MgCNi3 (Pm-3m) (-3.6% biaxial strain in the (001) plane, other dimensions held) was studied in revPBE, where its electronic density of states near the Fermi level (within about 0.2 eV) equals 0.868 states/eV per atom, its strain energy E_s equals 38.81 meV/atom and its avg. in-plane stress (+ = tension) equals -17.70 GPa.

Within WC, hcp Zn is found to have an electronic density of states near the Fermi level (within about 0.2 eV) of 0.163 states/eV per atom, a direction-averaged Drude plasma frequency of 9.360 eV, a free-carrier plasma energy in the ab plane of 8.379 eV, a c-axis unscreened plasma energy of 11.06 eV, a ⟨ρλ⟩ (orientational average) of 9.091 10⁻¹⁶ Ω m² and an ab-plane ρ × λ of 10.87 10⁻¹⁶ Ω m². Measurements on Zn (P63/mmc) find a plasma energy of 10.01 eV and a plasma energy of 10 eV.

Within GGA-PBE, Nb2Si2C3 (I4/mmm) is found to have an electronic density of states near the Fermi level (within about 0.2 eV) of 0.506 states/eV per atom.

Within GGA-PBE, tetragonal AlRuTi (#107) is found to have an electronic density of states near the Fermi level (within about 0.2 eV) of 0.856 states/eV per atom, a ⟨v_F⟩ of 1.940 10⁵ m/s, a spin polarisation of the electronic states near the Fermi level of 1.17 % and a maximum local spin moment of 0.494 μ_B.

fcc Al (+2% [001] uniaxial strain) was studied in GGA-PBEsol, where its electronic density of states near the Fermi level (within about 0.2 eV) equals 0.405 states/eV per atom, its ⟨v_F⟩ equals 14.43 10⁵ m/s, its direction-averaged Drude plasma frequency equals 12.43 eV, its free-carrier plasma energy in the ab plane equals 12.33 eV, its c-axis unscreened plasma energy equals 12.63 eV and its ⟨ρλ⟩ (orientational average) equals 5.055 10⁻¹⁶ Ω m². As measured, unstrained Al (Fm-3m) has a plasma energy of 14.8 eV, a plasma energy of 14.76 eV (Drude fit to measurements, epsilon infinity taken as 1), a plasma energy of 12.3 eV (Drude fit to optical data) and a product of resistivity and mean free path of 7.6 10⁻¹⁶ Ω m² (single crystal, by Fuchs' model, residual resistivity against thickness).

hexagonal NTi2Y (#194) (cell parameters taken from Ti2InN) was studied in GGA-PBEsol, where its electronic density of states near the Fermi level (within about 0.2 eV) equals 1.050 states/eV per atom.

MnFePb4 (I422) was studied in GGA-PBEsol, where its electronic density of states near the Fermi level (within about 0.2 eV) equals 0.746 states/eV per atom, its spin polarisation of the electronic states near the Fermi level equals -31.61 % and its maximum local spin moment equals 3.233 μ_B.

1T-PdTe2 (at a pressure of 3 GPa) was studied in GGA-PBE, where its electronic density of states near the Fermi level (within about 0.2 eV) equals 0.492 states/eV per atom and its ⟨v_F⟩ equals 6.748 10⁵ m/s.